Crystal & Space group & System & expt. & Functional & Remark & Result \\
\hline
ZnMoN2 & P63mc & - & - & DFT (r2SCAN) & - & lowest q = 0 optical phonon frequency ν$_{opt}$ (minus sign if imaginary) 56.62 cm^-1 \\
Sc2As & P-62m & - & - & BEEF-vdW & - & formation energy -0.9 eV per atom \\
L12 MnNi$_{3}$ & - & +0.8% biaxial strain in the (001) plane & unstrained MnNi3 (Pm-3m): volume = 11.60 Å³/atom (diffraction) & HSE12s & doubtful: the cell isn't fully relaxed & average volume per atom 12 Å³/atom \\
SrTiO3 & R-3c & Nb on Ti's site & - & r²SCAN with HSE06 band edges & further charges may be stable; By its imaginary polar vibration the perfect crystal would distort at 0 K, and these numbers are for the undistorted form & (0/+) CTL above the VBM 3.40 eV; donor ionization energy (0/+) 0.00 eV \\
monoclinic HfO$_{3}$Tl$_{2}$ & No. 11 & hydrogen interstitial (H$_\text{i}$) & - & a hydrogen-like model (on r²SCAN+rVV10's band mass) & a hydrogen-like estimate & HSE06 depth of the defect's deepest level from the nearer band edge 0.01 eV; HSE06 donor level of H$_{i}$ below the conduction band minimum 0.01 eV \\
tetragonal BaMg$_{6}$Sn$_{2}$ & No. 123 & silver on the magnesium site (Ag$_\text{Mg}$) (14-fold site), 1 in 24 & - & SevenNet-l3i5 (machine-learned potential) & - & substitution energy E$_{sub}$ -0.2 eV \\
VMo5Ge2 & P-4m2 & neutral Ge-on-Mo antisite (next to 2 V), 32-atom cell, from the pure elements & - & MACE-MPA-0 (machine-learned potential) & - & formation energy E$_{f}$ 1.3 eV \\
tetragonal BTON & No. 99 & - & - & DFT (r2SCAN) & - & hole effective mass m$_{h}$* in the (001) plane 2.4 m0; m$_{h}$* along c 0.45 m0 \\
triclinic Li$_{2}$C$_{2}$O$_{2}$N$_{8}$·4H$_{2}$O & No. 2 & - & - & r²SCAN+rVV10 & - & average volume of lithium atoms by Bader partitioning 3.1 Å3; average volume of carbon atoms by Bader partitioning 7.2 Å3; average volume of oxygen atoms by Bader partitioning 16.3 Å3; average volume of nitrogen atoms by Bader partitioning 11.7 Å3; average volume of hydrogen atoms by Bader partitioning 1.9 Å3 \\
monoclinic CsNiNpSe$_{3}$ & No. 11 & - & - & r²SCAN+rVV10 & - & average QTAIM charge of Cs 0.80 e; average QTAIM charge of Ni 0.45 e; average QTAIM charge of Np 1.82 e; average QTAIM charge of Se -1.02 e \\
tetragonal Ir$_{3}$Mn$_{2}$Ru & No. 123 & - & - & DFT (r2SCAN) & - & density 15.89 g/cm3; energy relative to competing phases 20 meV atom⁻¹; cohesive energy of the solid 5.98 eV per atom; total DOS at the Fermi energy 0.59 per eV per atom \\
orthorhombic iron ditelluride & - & arsenic on the tellurium site (As$_\text{Te}$), in the growth that favours it most & - & r²SCAN with HSE06 band edges & - & defect formation energy at mid-gap 0.23 eV \\